At the DFT-r2SCAN level, ScMgZr₂ (P4mm) shows a volume of 23 Å³/atom.
At the OFR2 level, Na₂LaBiTe₃S (Pm) shows a volume of 30 Å³/atom.
According to DFT-HSE06, NaAgCuAuS₂ (P2/c) has a volume of 20 Å³/atom.
At the DFT-r2SCAN level, TiCoPtZn (F-43m) shows a volume of 14 Å³/atom.
At the WC level, ZnLaLuSiO6 (R3) shows a volume of 11 Å³/atom.
At the SevenNet-0 (machine-learned potential) level, NbWMo₄ (Cmmm) shows a volume of 16 Å³/atom.
According to DFT-r2SCAN, Ca₂LaRuO₆ (Pc) has a volume of 13 Å³/atom.
According to r²SCAN+U, Cu₂MoO₄ (Fddd) has a volume of 16 Å³/atom.
According to BEEF-vdW, PbSi₆CGe₆ (Cm) has a volume of 21 Å³/atom.
According to SCAN, Ni₃Ga₂Zn (P-3m1) has a volume of 12 Å³/atom.
At the DFT-r2SCAN level, VGe (Pnma) shows a volume of 16 Å³/atom.
According to DFT-PBEsol, Au₂ZnSiSe₄ (Pmn2₁) (-2% axial strain in the [001] direction) has a volume of 23 Å³/atom.
According to DFT-r2SCAN, SrCa2NpN4 (Imma) has a volume of 16 Å³/atom.
At the DFT-r2SCAN level, Ag₂BiF₆ (C2/m) shows a volume of 17 Å³/atom.
According to PET-OMat-S (machine-learned potential), BaTe₃ (C2/m) has a volume of 39 Å³/atom.
At the r²SCAN+rVV10 level, La₂Sb₂TeS (P4mm) shows a volume of 29 Å³/atom.
At the DFT-r2SCAN level, Mg₂Pd₂Bi (P4/mbm) shows a volume of 19 Å³/atom.
At the DFT-r2SCAN level, Ba₃YPt₂O₉ (P-3m1) shows a volume of 14 Å³/atom.
At the DFT-r2SCAN level, SmCu2Ge2 (I4/mmm) shows a volume of 17 Å³/atom.
At the r²SCAN+rVV10 level, Ba3La2Ge2Se4 (R3m) shows a volume of 31 Å³/atom.
At the MACE-MPA-0 (machine-learned potential) level, IrCuAl₂ (Fm-3m) shows a volume of 13 Å³/atom.
At the DFT-r2SCAN level, YbMg₂FeH₈ (P-3m1) shows a volume of 9 Å³/atom.
At the DFT-r2SCAN level, CaNi₂Al₃ (P6/mmm) shows a volume of 16 Å³/atom.
At the r²SCAN+rVV10 level, KAlTe₂ (I4/mcm) shows a volume of 32 Å³/atom.
According to r²SCAN+rVV10, BiRhRuO6 (Pc) (no spin) has a volume of 12 Å³/atom.
According to DFT-r2SCAN, Y₂ScGa₉ (P4/mmm) has a volume of 18 Å³/atom.
At the DFT-HSE06 level, Sc₂FeVO₆ (R3) (biaxially strained by -0.8% in the (0001) plane) shows a volume of 11 Å³/atom.
At the HISS level, CaMn₂P₂ (P-3m1) (+0.75% axial strain in the [0001] direction) (remark: doubtful) shows a volume of 21 Å³/atom.
At the N12 level, LiZrBi (P4/nmm) shows a volume of 23 Å³/atom.
According to PET-MAD-S 1.6 (machine-learned potential), Ga5Al3As8 (R3m) (+0.5% uniaxial strain along [11-20]) has a volume of 23 Å³/atom.
According to rVV10, rock-salt YbSe (Fm-3m) has a volume of 25 Å³/atom. Experiment gives YbSe (Fm-3m) a volume of 22.67 Å³/atom (diffraction).
At the r²SCAN+U level, CrF₂ (P2₁/c) shows a volume of 13 Å³/atom. Experiment gives it a volume of 12.96 Å³/atom (diffraction).